Computed values

Formula & Symmetry & Case & Theory & Remark & Result & experiment \\
\hline
Ge$_2$Sc$_2$Zr & P4/mbm & - & r²SCAN & - & largest site-resolved magnetic moment 0.23 μ_B; magnetization 0.00 T; absolute value of the spin polarization at E$_F$ 0.0 %; energy of the lowest non-ferromagnetic order relative to the ferromagnetic state -5 meV per magnetic atom & - \\
NiAs-type NiTe & P63/mmc & - & r²SCAN & - & C$_{33}$ 151.8 GPa; C$_{44}$ 27.20 GPa; ν (Hill average) 0.353; polycrystalline longitudinal elastic wave velocity v$_l$ 4.240 km s⁻¹; polycrystalline transverse sound velocity 2.019 km s⁻¹; elastic Debye temperature θ$_D$ 256.7 K & - \\
KSrNb2O6 & Fm-3m & - & r²SCAN & - & formation energy per atom -2.98 eV/atom & - \\
Y2ZrH8 & R-3m & - & r²SCAN with the coupling to phonons & - & Sommerfeld constant γ from r2SCAN 3.53 mJ/(mol K²) & - \\
AlIrNiTi & P4mm & - & PBEsol & - & cell volume per atom 13.3 A^3/atom & - \\
Br$_4$NbOTl & C2 & - & r²SCAN+rVV10 & - & volumetric mass density 5.56 g/cm^3; energy relative to competing phases -24 meV atom⁻¹; energy of cohesion 3.97 eV/atom & - \\
As$_2$Na$_2$Si & Ibam & - & r²SCAN+rVV10 & without LO-TO splitting & highest phonon wavenumber at q = 0 (without LO–TO splitting) 429 1/cm & - \\
NbSe$_3$Ta(010) surface & P2$_1$/m & 3.4 Å thick film & PET-MAD-S 1.6 (machine-learned potential) & - & surface energy per unit area 0.67 J/m2 & - \\
Ni2Si & I4/mmm & on the lattice of Pt2Si & r²SCAN & - & electronic density of states near the Fermi level (within about 0.2 eV) 0.612 states/eV per atom; mean magnitude of the group velocity on the Fermi surface 4.943 10⁵ m/s; highest spin moment of any atom 0.000 μ_B & - \\
In$_3$AsTe$_2$Br$_2$ & P3m1 & - & r²SCAN+rVV10 & - & volumetric mass density 5.03 g/cm^3; energy relative to competing phases 26 meV atom⁻¹; energy of cohesion 2.95 eV/atom & - \\
Sn$_3$Sr$_5$ & I4/mcm & - & r²SCAN+rVV10 & - & formation energy per atom -0.78 eV/atom & - \\
Cs2PtP6 & P-31m & - & r²SCAN & - & formation energy per atom -0.46 eV/atom & - \\
As$_3$LiSi$_6$ & Cmc2$_1$ & - & r²SCAN & - & magnetic moment per atom 0.00 μB/atom & - \\
rock-salt scandium antimonide & - & +0.5% equibiaxial strain in (110) & PBEsol & without LO-TO splitting & highest phonon wavenumber at q = 0 (without LO–TO splitting) 222 1/cm & - \\
NiCuSn2 & P63/mmc & - & r²SCAN & - & volumetric mass density 8.29 g/cm^3; energy relative to competing phases 7 meV atom⁻¹; energy of cohesion 3.87 eV/atom; N(E$_F$) 0.35 per eV per atom & - \\
Lu3Pd3SbAs2 & P-62m & - & PBEsol, Reuss's bound at 300 K & - & PBEsol Reuss bulk modulus K$_R$ at 300 K 114 GPa & - \\
Ca$_2$N$_2$Zn & I4/mmm & - & r²SCAN & - & static dielectric constant 14.0 & - \\
CaSi$_2$Zn$_2$ & I4/mmm & - & r²SCAN & - & volumetric mass density 4.22 g/cm^3; energy relative to competing phases 10 meV atom⁻¹; energy of cohesion 3.21 eV/atom; N(E$_F$) 0.14 per eV per atom & - \\
Cs2CuScCl6 & I4/mmm & no spin & HSE06 & - & cell volume per atom 27.6 A^3/atom & - \\
Ba$_5$Sn$_3$ & I4/mcm & spin-restricted & r²SCAN & - & cell volume per atom 44.1 A^3/atom & Ba5Sn3 (I4/mcm): volume = 42.66 Å³/atom (diffraction) \\
BrCl$_2$InRb$_2$ & Immm & - & optB86b-vdW & - & magnetic moment per atom 0.00 μB/atom & - \\
baddeleyite-type NbON & P21/c & - & G0W0 from r²SCAN, before the exciton & - & one-shot GW bandgap before subtracting the exciton binding energy 2.48 eV & - \\
AlCa$_6$O$_2$Sb & Fm$\bar{3}$m & - & r²SCAN & - & volumetric mass density 3.16 g/cm^3; energy relative to competing phases -15 meV atom⁻¹; energy of cohesion 4.13 eV/atom; N(E$_F$) 0.02 per eV per atom & - \\
AgBr$_2$Rb & P4/mmm & - & PBE & doubtful: the cell and its end members may not have kept one structure & mixing energy relative to RbBr and AgBr in the Fm$\bar{3}$m structure 148.3 meV atom⁻¹ & - \\
Li$_2$O$_2$Zn & I2$_1$2$_1$2$_1$ & - & r²SCAN & - & magnetic moment per atom 0.00 μB/atom & - \\
MgO (magnesium oxide) & Fm$\bar{3}$m & - & HSE06@PBE & - & calculated bandgap 6.52 eV & band gap = 7.8 eV (magnesia) \\
CdNi$_4$Y & F$\bar{4}$3m & - & r²SCAN & the magnetic order is undecided & largest site-resolved magnetic moment 0.21 μ_B; magnetization 0.09 T; absolute value of the spin polarization at E$_F$ 32 %; energy of the lowest non-ferromagnetic order relative to the ferromagnetic state 2 meV per magnetic atom & - \\
CaInSnH & P3m1 & - & r²SCAN+rVV10, averaged at 300 K & - & avg. m$_h$* 0.16 m₀ & - \\
CuBr (copper(I) bromide) & Cmcm & - & r²SCAN+rVV10 & - & magnetic moment per atom 0.00 μB/atom & - \\
Hg7Br4 & C2/m & - & r²SCAN+D4 & - & electron DOS mass 0.59 m₀; closest approach in energy of the next band to the lowest conduction band in the vicinity of the CBM 0.89 eV; minimum directional electron effective mass 0.11 m₀; maximum directional electron effective mass 1.51 m₀; CB to CB+1 separation ΔE at the CBM k-point 1.20 eV; density of states effective mass of holes m$_{dh}$ 0.69 m₀ & - \\
OSc$_3$Zn & Pm$\bar{3}$m & - & r²SCAN & - & volumetric mass density 4.37 g/cm^3; energy relative to competing phases -53 meV atom⁻¹; energy of cohesion 4.80 eV/atom; N(E$_F$) 0.42 per eV per atom & - \\
CrInMnRu & F$\bar{4}$3m & - & r²SCAN & - & formation energy per atom -0.07 eV/atom & - \\